First-principles data

According to PET-OMat-S (machine-learned potential), CsGe2H6Na (Pm) has an average volume per atom of 21.1 Å³/atom. In the lab, unstrained BN (F-43m) shows a volume of 5.91 Å³/atom (diffraction). According to CHGNet 0.3.0 (machine-learned potential), BN (F-43m) (+3.6% uniaxial strain parallel to [111]) has an average volume per atom of 6.1 Å³/atom. According to r2SCAN meta-GGA, IrOs2Zr6 (I4/mmm) has an average volume per atom of 19.2 Å³/atom. Experiment gives unstrained WS2 (R3m) a volume of 17.74 Å³/atom (diffraction). At the PET-OMat-S+D3(BJ) (machine-learned potential) level, 3R-WS2 (R3m) (+1% uniaxial strain along [11-20]) shows an average volume per atom of 17.7 Å³/atom. At the r2SCAN meta-GGA level, NbW4Mo (P-1) shows an average volume per atom of 16.1 Å³/atom. At the optB88-vdW level, Ti5VNiPd (Pmm2) shows an average volume per atom of 15.1 Å³/atom. According to r2SCAN meta-GGA, Y6AuS5 (C2/m) has an average volume per atom of 22.0 Å³/atom. According to r2SCAN meta-GGA, As4Pt4Ti3 (I-42m) has an average volume per atom of 18.9 Å³/atom. At the r2SCAN meta-GGA level, Ga2N4SiZn (I-42m) shows an average volume per atom of 10.8 Å³/atom. According to r2SCAN meta-GGA, Ag4AlZn (Cmmm) has an average volume per atom of 16.2 Å³/atom. In the lab, CdO4U (Cmmm) shows a volume of 14.09 Å³/atom (diffraction). At the r2SCAN meta-GGA level, beta-CdO4U shows an average volume per atom of 14.2 Å³/atom. At the r2SCAN meta-GGA level, ScZr3B8 (P6/mmm) shows an average volume per atom of 10.2 Å³/atom.